Formula & Space group & Case & Method & Remark & Result & lab value \\
\hline
Zn4P6ON12 & I-43m, cubic & Li_Zn, in equilibrium with the competing phases the host would decompose into & r2SCAN with HSE06 band edges & - & defect formation energy at mid-gap 1.43 eV & - \\
Ca3PBr3 & Pm-3m, cubic & - & SCAN+rVV10 & - & V/N 28.5 Å³/atom & - \\
Mg(H2PO2)2·6H2O & P42/nmc, tetragonal & - & r2SCAN+rVV10 shifted to the HSE06 gap & - & refractive index in the long-wavelength limit 1.50; high-frequency relative permittivity 2.24; n(589 nm) 1.51; birefringence in the long-wavelength limit 0.002; optical anisotropy Δn (589 nm) 0.002; reciprocal dispersive power 69 & - \\
Fm-3m Pd(111) on P42/mnm MgF2(101) & - & - & r2SCAN+rVV10 & this method failed a lab check: work of separation & W_sep 0.63 J m-2 & - \\
Cs2RbV3F12 & P-1 & - & r2SCAN+U & - & elastic tensor component C24 -6.2 GPa; elastic tensor component C25 -1.8 GPa; elastic tensor component C26 11.2 GPa; elastic tensor component C34 -6.7 GPa; elastic tensor component C35 9.8 GPa; elastic tensor component C36 1.1 GPa & - \\
Zn2GaAl3 & Cmcm, orthorhombic & - & r2SCAN meta-GGA & - & degree of current spin polarization (negative when minority-spin dominated) 0.00 % & - \\
MgTi4N5 & C2/m & - & r2SCAN, harmonic & - & r2SCAN-calculated lowest optical vibrational frequency at Γ (minus sign for imaginary modes) 201 cm^-1; maximum Γ-point phonon frequency ω_max (r²SCAN, no non-analytic term correction) 633 cm^-1; lowest r2SCAN phonon frequency at zone-boundary points q = G/2 (negative if imaginary) 136 cm^-1; frequency of the most unstable phonon mode from r2SCAN (negative, or 0 if all modes are stable) 0 cm^-1; ω_max (r2SCAN) 659 cm^-1; phonon DOS centroid (r2SCAN) 405 cm^-1 & - \\
luzonite-type In3GaAs4 & P-43m & electrons & HSE06 with spin–orbit coupling & - & 900 K Seebeck coefficient when doped to 1e+18 carriers per cubic centimeter -214 μV/K; 900 K Seebeck coefficient when doped to 1e+19 carriers per cubic centimeter -104 μV/K & - \\
CaMg2Y3(1 1 0) surface & P4/mmm, tetragonal & 10.6 Å thick & HSE06 hybrid DFT & doubtful: it includes the strain energy of another functional's geometry & surface formation energy 0.88 J m-2 & - \\
Sr3Ca4Mg & P4/mmm, tetragonal & - & r2SCAN meta-GGA & - & volume-specific absorption cross-section σ_abs/V of a small sphere in H₂O (400–700 nm) 74 μm²/μm³; volume-specific absorption cross-section σ_abs/V of a small sphere in H₂O (700–1350 nm) 6.4 μm²/μm³ & - \\
AIS & R-3m, rhombohedral & Ag_In & r2SCAN with HSE06 band edges & further charges may be stable & charge-state transition level (−/0) referenced to the VBM 0.25 eV; charge-state transition level (−/0) under the CBM 0.66 eV; charge-state transition level (2−/−) referenced to the VBM 0.37 eV; charge-state transition level (2−/−) under the CBM 0.54 eV & - \\
Mg4SeO3 & Pm-3m, cubic & - & PBEsol+D3 & - & electron effective mass 0.25 m_e & - \\
RbLaZnTe3 & Cmcm, orthorhombic & - & r2SCAN+rVV10 & - & distance to the convex hull 14 meV per atom; cohesion energy 3.70 eV atom⁻¹; calculated density 5.14 g/cm3; ΔEf with SOC -1.321 eV atom⁻¹ & - \\
RhZnAl3 & P21/c, monoclinic & - & r2SCAN meta-GGA & - & principal EFG component Vzz at the Rh site -3.13 ×10²¹ V/m²; asymmetry parameter of the electric field gradient at Rh 0.01; principal EFG component Vzz at the Zn site 2.61 ×10²¹ V/m²; asymmetry parameter of the electric field gradient at Zn 0.89; magnitude of the Zn quadrupole coupling constant 7.69 MHz; highest Zn NQR frequency 2.07 MHz & - \\
Rb2Tl2Se3 & C2/m, monoclinic & - & r2SCAN+rVV10 & - & electron effective mass 0.58 m_e & - \\
SrSiN2 & I-42d, tetragonal & - & revM06 & - & V/N 13.1 Å³/atom & SrSiN2 (P21/c): volume 13.71 Å³/atom (150 K, diffraction) \\
Ag2Au4Zn5 & C2/m, monoclinic & - & r2SCAN meta-GGA & - & interband ε2 at 3 eV 5.0; interband ε2 at 5 eV 4.1 & - \\
Fe10GaB3 & Fm-3m, cubic & - & r2SCAN meta-GGA & - & maximum on-site magnetic moment 2.57 μB; Js 1.82 T; absolute spin polarisation at the Fermi level 26 %; min(E_non-FM) − EFM 162 meV per magnetic atom & - \\
TiCoAl & I4mm & neutral Al vacancy, 27-atom cell, from the pure elements & HSE06 hybrid DFT & doubtful: it includes the strain energy of another functional's geometry & formation energy E_f 2.90 eV & - \\
CaO2 & C2/c & +2% uniaxial strain along [010] & DD-RSH-CAM & - & computed Eg 7.93 eV & - \\
Na3Sc2PuSe6 & C2/m, monoclinic & - & r2SCAN meta-GGA & - & principal EFG component Vzz at the Sc site 0.107 ×10²¹ V/m²; asymmetry parameter of the electric field gradient at Sc 0.05; magnitude of the Sc quadrupole coupling constant 0.571 MHz; highest Sc NQR frequency 0.122 MHz & - \\
SrAg2TeSe & P3m1, trigonal & - & r2SCAN+rVV10 shifted to the HSE06 gap & - & index of refraction at 589 nm for light polarized perpendicular to the c-axis 2.89; real part of the refractive index for E ∥ c at 589 nm 2.94 & - \\
HfZr2NiIr2Al3 & Amm2, orthorhombic & - & r2SCAN meta-GGA & - & orbital-resolved DOS at EF for Hf 5d (eV⁻¹ per Hf atom) 0.42; orbital-resolved DOS at EF for Zr 4d (eV⁻¹ per Zr atom) 0.48; orbital-resolved DOS at EF for Ni 3d (eV⁻¹ per Ni atom) 0.29; orbital-resolved DOS at EF for Ir 5d (eV⁻¹ per Ir atom) 0.39; orbital-resolved DOS at EF for Al 3p (eV⁻¹ per Al atom) 0.30 & - \\
C14H4N2O8Zn2 & P42/mnm, tetragonal & - & r2SCAN+rVV10 & - & mean net atomic charge of Zn from Bader analysis 1.38 e; mean net atomic charge of C from Bader analysis 0.67 e; mean net atomic charge of O from Bader analysis -1.24 e; mean net atomic charge of N from Bader analysis -1.35 e; mean net atomic charge of H from Bader analysis 0.10 e & - \\